Formula & Symmetry & System & experimental value & Method & Remark & Highest-frequency Γ mode without LO–TO splitting [1/cm] \\
\hline
B1 sodium chloride & - & -1.5% biaxial strain in the (001) plane & NaCl (Fm-3m): highest zone-centre phonon = 164 cm⁻¹ (film, far-infrared transmission) & SevenNet-0+D3(BJ) (machine-learned potential) & without LO-TO splitting & 188 \\
In2TiO5 & Imm2 & - & - & r2SCAN & without LO-TO splitting & 790 \\